| Formula | Space group | System | Theory | Remark | Result | experimental value |
|---|---|---|---|---|---|---|
| I4/mmm TaNi2(112) on Fm-3m BaS(100) | - | - | r2SCAN+rVV10 | this method failed a lab check: work of separation | work of separation 2.33 J/m² | - |
| ordered TiRhSb₀.₅As₀.₅ | Pm | arsenic-site vacancy (V_As), 1b (0.62, 0.5, 0.37) | hybrid DFT (HSE06) | further charges may be stable | transition level above valence band (-2/-3) 1.28 eV; transition level below conduction band (-2/-3) 0.22 eV | - |
| Cu₂SiS₃ | Fdd2 | T = 300 K | DFT (r2SCAN) | - | cubic forces at classical thermal displacements percent of harmonic 20; four phonon percent of heat carrying phonons scattering 13 | - |
| CaTi₂O₄ | Cmcm | - | DFT (r2SCAN) | - | lattice constant a 3.081 Å; lattice constant b 9.725 Å; lattice constant c 10.05 Å; density 4.406 g/cm³; mean distance to the nearest neighbour 2.048 Å; shortest distance from O to its first shell of neighbours 1.966 Å | a = 3.136, b = 9.727, c = 9.976 Å (diffraction, on the paper's own axes) |
| a-Zr₀.₅Bi₀.₂₅Ti₀.₂₅O₁.₈₈ | - | - | r2SCAN+rVV10 | a learned potential made the glass | electronic dielectric constant 5.17; static dielectric constant 28.8 | - |
| Sc₄Pt₃In | P4/mmm | - | DFT (r2SCAN) | - | states at Fermi level with spin-orbit coupling 0.52 per eV per atom | - |
| ZrSiO₄(100)/AgScSe₂(101̄0) stack | - | - | r2SCAN+rVV10 with HSE06 band edges | - | valence offset (film less substrate) -3.86 eV; conduction offset (film less substrate) 1.28 eV | - |
| CdPt3O6 | Cmmm | - | DFT (r2SCAN) | - | field gradient Vzz (Cd) -10.1 ×10²¹ V/m²; field gradient's asymmetry (Cd) 0.85 | - |
| CdAt₂ | R3̄m | nanosheet, 1-layer | PET-MAD-S 1.6+D3(BJ) (machine-learned potential) | - | formation energy -0.61 eV per atom | - |
| BaPtGe₂ | R3̄m | at the lattice parameters of BaNiGe₂ | DFT (r2SCAN) | - | mean distance to the nearest neighbour 2.685 Å; mean distance from the Pt site to its 6 nearest neighbours 2.506 Å | - |
| Au₂CuAs | P4/mmm | - | DFT (r2SCAN) | doubtful | mean Fermi velocity 8.598 10⁵ m/s | - |
| Bi₃GaSe₆ | Pm | - | r2SCAN+rVV10 | - | formation energy -0.46 eV per atom | - |